DFT results

formula & symmetry & experimental value & theory & remark & result \\
\hline
Lu$_{2}$Mo$_{3}$O$_{12}$ & P-42$_{1}$m, #113 & - & r2SCAN & - & electrons per atom (filled shells, O 2p) 4.8; band centre from the valence band top (filled shells, O 2p) -1.98 eV \\
MgRuBi & I4/mmm, #139 & - & r2SCAN & metallic, and in good metals electrons carry most of the heat & bulk over shear modulus 1.85; longitudinal sound speed 3.85 km/s; transverse sound speed 2.16 km/s; mean sound speed 2.40 km/s; Debye temperature 261 K; minimum lattice thermal conductivity 0.60 W/(m K) \\
CaIr$_{2}$In$_{7}$ & I4/mmm, #139 & - & HSE06 & - & elastic constant C33 89.52 GPa; elastic constant C44 33.42 GPa; Poisson's ratio (Hill average) 0.318; longitudinal speed of sound in a polycrystal 3.578 km/s; transverse speed of sound in a polycrystal 1.850 km/s; elastic Debye temperature 217.4 K \\
Zr$_{3}$GeO$_{8}$ & I-42m, #121 & volume 10.91 Å³/atom (diffraction) & r2SCAN & - & volume 11.0 Å³/atom \\